Calculated properties

| Crystal | Space group | System | Functional | Remark | Result | expt. |
|---|---|---|---|---|---|---|
| Na3TiF6 | P2_1/c | - | r2SCAN+U shifted to the HSE06 gap | - | refractive index n in the crystallographic c direction at λ = 589 nm 1.41; refractive index along the b axis at 589 nm 1.42; n(589 nm) for E ⊥ bc 1.43 | refractive index = 1.382 (powder, at 589 nm, least principal value, optical microscopy), refractive index = 1.387 (powder, at 589 nm, greatest principal value, optical microscopy) |
| Ba2Ga3Al4Ge | P-4m2 | - | DFT (r2SCAN) | - | principal EFG component Vzz at the Ba site 3.10 ×10²¹ V/m²; asymmetry parameter of the electric field gradient at Ba 0.56; absolute value of the nuclear quadrupole coupling constant of barium 17.7 MHz; highest ν_NQR(Ba) 9.29 MHz; principal EFG component Vzz at the Ge site -10.5 ×10²¹ V/m²; asymmetry parameter of the electric field gradient at Ge 0.00 | - |
| Sc6VBi2 | P-62m | - | DFT (r2SCAN) | - | product of resistivity and electron mean free path along the least favourable axis 84.6 ×10⁻¹⁶ Ω m²; current spin polarization 23 % | - |
| BaNi2In | R-3m | - | DFT (r2SCAN) | - | real dielectric function ε1(633 nm) -1.2; imaginary dielectric function ε2(633 nm) 13 | - |
| Na3TbEr2Te6 | C2/m | - | r2SCAN+rVV10 shifted to the HSE06 gap | 4f levels left out | calculated absorption onset relative to the band gap 1.13 eV; direct absorption edge (α = 10 μm⁻¹) 3.00 eV; direct absorption coefficient at 589 nm 0.00 per μm; ideal solar cell efficiency for a 0.5 μm thick absorber with direct absorption only 3.2 % | - |
| VNiAs | Pnma | - | DFT-PBEsol | - | incompressibility 199 GPa | - |
| Sr2O(CN2) | R-3m | point defect V_{N} | r2SCAN with HSE06 band edges | further charges may be stable | zero-phonon line for hole capture in charge state 0 3.86 eV; lattice relaxation energy for hole capture by the 0 charge state 1.18 eV; average vibrational quantum for hole capture by a center of charge 0 81 meV; classical nonradiative hole-trapping barrier (defect charge 0 before capture) 1.54 eV; PL peak position for radiative hole capture by the 0 charge state 2.69 eV; spectral width of the emission at T = 300 K (h⁺ capture, initial q = 0) 0.76 eV | - |
| SrMgAg5 | I-4m2 | - | DFT (r2SCAN) | - | incompressibility 66 GPa | - |